DFT results

r²SCAN+rVV10 run on BaHfSe2S in Pnma finished: formation energy = -2.02 eV/atom
PW91+SOC run on ordered Ga0.5Al0.5N in P3m1, +2% equibiaxial strain in (0001) finished: theoretical band gap = 2.71 eV
r²SCAN+rVV10 run on F6IrNa3 in R-3 finished: formation energy = -2.46 eV/atom
HSE06 run on silver antimony sulfide (AgSbS2) in C2 finished: theoretical least direct gap = 1.56 eV [experimental value: AgSbS2 (miargyrite, monoclinic, Cc): band gap 1.72 eV (powder, diffuse reflectance spectroscopy)]
PBE run on C2CaCdO6 in R-3 finished: volume = 12.3 Å³/atom
r2SCAN run on BaCaSi in Pnma finished: density = 3.45 g/cm³, energy above competing phases = -39 meV/atom, cohesive energy = 3.47 eV/atom
r²SCAN+rVV10 run on O4SeTe in Ima2 finished: formation energy = -0.95 eV/atom
r2SCAN run on Be3Pd2Rh in P4/mmm finished: density = 8.69 g/cm³, cohesive energy = 4.83 eV/atom, states at Fermi level = 0.13 per eV per atom
r2SCAN run on ordered K2.5Na2.5TlO4 in Pmc2_1 finished: volume = 17.3 Å³/atom
an optimally tuned hybrid with spin-orbit coupling run on GaLiMg3O5 in Cm finished: theoretical band gap = 7.22 eV
r2SCAN run on indium sulfide bromide (InSBr) in Pmmn finished: hole mass in the heaviest direction = 34.53 mₑ, holes' distance to the next band at their edge = 0.35 eV, electrons' least distance to the next band, among the states near their edge = 0.00 eV, holes' least distance to the next band, among the states near their edge = 0.28 eV, mean hole mass within the layers in r2SCAN = 0.70 mₑ
MACE-MPA-0 (machine-learned potential) run on AlCu2Pt in I-4m2 finished: bulk modulus = 158 GPa